Calculated properties

Task: estimate the DFT (r2SCAN) result for Ge1 H1 K1 Si1 (#11).
Answer: magnetization M 0.00 μB per atom

Task: estimate the DFT (r2SCAN) result for D022 VAl₃ (+1% biaxial strain parallel to (001)).
Answer: theoretical Eg 0.00 eV

Q: What does DFT (r2SCAN) give for AlB2-type ScB2 (P6/mmm) (at 6 GPa)?
A: The lowest optical phonon frequency at Γ (imaginary shown as negative) is 436.0 cm^-1, the basal-plane ρe-ph at 300 K is 7.631 micro-ohm cm, the c-axis electron-phonon resistivity at 300 K is 8.597 micro-ohm cm, the λep is 0.309 and the 300 K electron mean free path is 14.62 nm.
Experimentally, ScB2 (P6/mmm) at ambient pressure has a resistivity of 55 μΩ cm and a resistivity of 55 μΩ cm (293 K, approximate, read from a figure).

Task: estimate the PBE+D3(BJ) result for a sheet of HfSe2 (two layers, parallel, Se over Hf).
Answer: bilayer E_bind per unit area 0.361 J/m²

Task: estimate the HSE06+D3 result for Cl1 I1 Zr1 (#11).
Answer: theoretical Eg 0.57 eV

Q: What does HSE06@PBE give for ordered Si₀.₇₅Ge₀.₂₅O₂ (#148)?
A: The theoretical Eg is 4.70 eV.

Q: What does PET-OMAD-S (machine-learned potential) give for B5 N2 P3 (#44) (+3% biaxial strain parallel to (010))?
A: The mean atomic volume is 9.6 Å3/atom.

Task: estimate the r2SCAN+rVV10 result for Pb2 S2 Se1 Sn1 (#139) (remark: doubtful: it includes the strain energy of another functional's geometry).
Answer: formation energy per atom -0.62 eV/atom

Task: estimate the DFT (r2SCAN) result for K1 P1 Pt2 (#194).
Answer: magnetization M 0.00 μB per atom

Q: What does r2SCAN+U give for Cr5 F13 (#2)?
A: The magnetization M is 0.00 μB per atom.

Q: What does r2SCAN+rVV10 give for Ga1 O12 Ti4 V1 (#1)?
A: The formation energy per atom is -3.02 eV/atom.

Q: What does r2SCAN+rVV10 give for Mo1 S4 Ta1 (#160)?
A: The volumetric mass density is 5.99 g/cm^3, the energy above the convex hull of competing phases is 18 meV/atom, the cohesive energy Ec is 5.53 eV/atom and the total DOS at the Fermi energy is 0.30 per eV per atom.

Task: estimate the r2SCAN+U result for Fe8 O11 (#5).
Answer: formation energy per atom -1.60 eV/atom

Task: estimate the DFT (r2SCAN) result for Rh3ZnAl2 (P-3m1).
Answer: 300 K resistivity of 8-nm-wide square nanowires calculated with the r²SCAN functional 18.6 micro-ohm cm

Q: What does DFT-PBEsol give for CdGeO₃ ilmenite (#148)?
A: The lowest optical phonon frequency at Γ (imaginary shown as negative) is 109.4 cm^-1, the κl,avg (300 K) is 7.768 W/mK, the lattice contribution to the thermal conductivity normal to the c axis at 300 K is 8.327 W/mK, the c-axis component of the lattice thermal conductivity tensor at 300 K is 6.648 W/mK and the direction-averaged lattice contribution to the thermal conductivity at 300 K with every element isotopically pure is 7.888 W/mK.

Q: What does GLLB-SC give for a Te1 Zn1(110) slab (#216) (film thickness 17.5 Å)?
A: The theoretical minimum direct energy gap is 2.463 eV.
In experiments on bulk Te1 Zn1 (F-43m), the band gap is 2.3 eV (bulk).

Q: What does LAK give for Ag2 Sn1 Y1 (#225)?
A: The mean atomic volume is 22.7 Å3/atom.

Task: estimate the r2SCAN+rVV10 result for α-Bi₂O₃.
Answer: volumetric mass density 9.52 g/cm^3, energy above the convex hull of competing phases -52 meV/atom and cohesive energy Ec 4.07 eV/atom
In the lab, it shows a density of 9.371 g/cm³ (α (bismite), 298 K, X-ray density) and a cohesive energy of 3.61 eV per atom (heats of formation).

Q: What does DFT-PBEsol give for θ-TaN (P-6m2)?
A: The mean atomic volume is 10.7 Å3/atom.
In the lab, it shows a volume of 10.78 Å³/atom (diffraction).

Q: What does DFT (r2SCAN) give for sulvanite-type Cu₃TaSe₄?
A: The static relative permittivity is 6.8.

Q: What does hybrid DFT (HSE06) give for Hf3 O7 Tl2 (#11)?
A: The theoretical Eg is 3.48 eV.

Q: What does r2SCAN+D4 give for α-Hg (R-3m) (no spin)?
A: The formation energy per atom is 0.00 eV/atom.

Task: estimate the DFT-PBEsol result for C2 Si1 Ti1 (#160) ((0001) biaxial strain, ε∥ = +2%, ε⊥ = 0).
Answer: theoretical minimum direct energy gap 1.394 eV

Q: What does r2SCAN+rVV10 give for Al1 I4 Na1 (#82) (remark: without LO-TO splitting)?
A: The highest-frequency Γ mode without LO–TO splitting is 337 cm^-1.